formula, space group, system, method, remark, result, lab value
Ag1 Al2 Li1, "Fm-3m, no. 225", -, r2SCAN, -, ρ 4.53 g/cm^3; energy relative to the most stable decomposition products 64 meV/atom; atomisation energy per atom 3.01 eV/atom; electronic density of states at the Fermi level N(E_F) 0.21 per eV per atom, -
BaAuBe, P63/mmc, -, r²SCAN+rVV10, -, total magnetic moment per atom 0.00 μ_B/atom, -
H1 I1, "C2/c, no. 15", -, r²SCAN+rVV10, -, V_zz(I) 90.02 10²¹ V/m²; asymmetry parameter of the electric field gradient at the iodine site 0.19; frequency of the upper ¹²⁷I NQR line 446.0 MHz, -
Bi2 Hf1 Mg1 Pt2, "I-42d, no. 122", -, r2SCAN, -, ρ 12.33 g/cm^3; energy relative to the most stable decomposition products -7 meV/atom; atomisation energy per atom 4.72 eV/atom; electronic density of states at the Fermi level N(E_F) 0.046 per eV per atom, -
Eu1 H2 Lu1 O4, "P2_1/m, no. 11", -, PBEsol with Hubbard-I f levels, -, computed energy gap within Hubbard-I (either gapless or with a 4f level as a gap edge) 3.5 eV, -
Al2 Cu1 Rh1, "P4/mmm, no. 123", -, r2SCAN, -, wavenumber of the lowest-lying optical phonon at the Brillouin zone centre (negative if imaginary) 136.0 1/cm; phonon-limited basal-plane resistivity at room temperature 10.63 micro-ohm cm; c-axis electron-phonon resistivity at room temperature 8.346 micro-ohm cm; λ_e-ph 0.411; electron MFP at room temperature 17.89 nm, -
YbCu2P2, I4/mmm, -, r2SCAN, -, total magnetic moment per atom 0.00 μ_B/atom, -
α-Li2O, -, -, PBE, -, computed band gap E_g 4.95 eV, band gap 8.0 eV
L12 YIn3, -, +1% biaxial strain parallel to (001), PET-OMat-S (machine-learned potential), without LO-TO splitting, highest phonon wavenumber at q = 0 (without LO–TO splitting) 153 1/cm, -
C1 Ge1 Si2(1 1 0), "Pmc2_1, no. 26", t_film = 12.0 Å, PBE, -, surface electron affinity (EA) 4.08 eV, -
BaCu2Ge2, I4/mmm, -, PBE, -, formation enthalpy -0.33 eV/atom, -
Ba2 F12 Ni3, "R-3, no. 148", -, r²SCAN+U, -, computed E_g (direct) 0.62 eV, -
face-centered cubic Ti, -, -, LDA, -, electronic DOS in a window of about ±0.2 eV centered on the Fermi energy 1.583 states/eV per atom; average Fermi velocity 3.784 10⁵ m/s; energy relative to hcp 52.04 meV/atom, -
F8 I2 Pb5, "R3m, no. 160", -, r2SCAN, -, optical dielectric constant 4.42, -
Co1 Ge1 Mo1, "F-43m, no. 216", -, r2SCAN, -, "maximum atomic magnetic moment μ_max 0.54 μB; magnetisation μ_0M 0.26 T; absolute value of the spin polarization at E_F 95 %; lowest energy among non-FM spin configurations, referenced to FM 26 meV per magnetic atom", -
Ti2PtAu, I4/mmm, -, r2SCAN, -, "maximum atomic magnetic moment μ_max 0.74 μB; magnetisation μ_0M 0.00 T; absolute value of the spin polarization at E_F 0.0 %; lowest energy among non-FM spin configurations, referenced to FM -11 meV per magnetic atom", -
C3 Ta2 Zr1, "P-3m1, no. 164", -, PBE, -, electronic DOS in a window of about ±0.2 eV centered on the Fermi energy 0.288 states/eV per atom, -
I1 Lu1 S1, "Pmmn, no. 59", -, HSE06+D3, -, formation enthalpy -1.97 eV/atom, -
β-MnB, -, -, PBE, -, formation enthalpy -0.48 eV/atom, formation enthalpy -75.31 kJ/mol (298 K)
Mn1 N2 Na4 S1, "P4/mmm, no. 123", pressurized to 4.5 GPa, rSCAN, -, computed band gap E_g 0.00 eV, -
In2GaAl3P6, Cm, -1% uniaxial strain along [010], HSE06@PBE, -, computed direct band gap 2.265 eV, -
As1 Au1 Ge1, "P2_13, no. 198", -, PBE, -, volume per atom 20.3 Å³/atom, -
face-centered cubic Tc, -, -, r2SCAN, -, elastic constant C44 179.3 GPa; direction-averaged Drude plasma frequency 10.57 eV; orientation-averaged ρλ product 3.547 10⁻¹⁶ Ω m²; VRH Poisson's ratio 0.301; polycrystalline P-wave velocity 6.705 km/s; transverse acoustic velocity v_T in polycrystalline form 3.577 km/s, "Tc (hcp, P63/mmc): Poisson's ratio 0.31, longitudinal speed of sound 6220 m/s (polycrystal, 298 K), transverse speed of sound 3270 m/s (polycrystal, 298 K)"
Ruddlesden-Popper Sr2TiO4, "I4/mmm, no. 139", -, PBE0, -, computed band gap E_g 4.24 eV, "band gap 3.25 eV (powder, photoelectrochemical photocurrent spectrum)"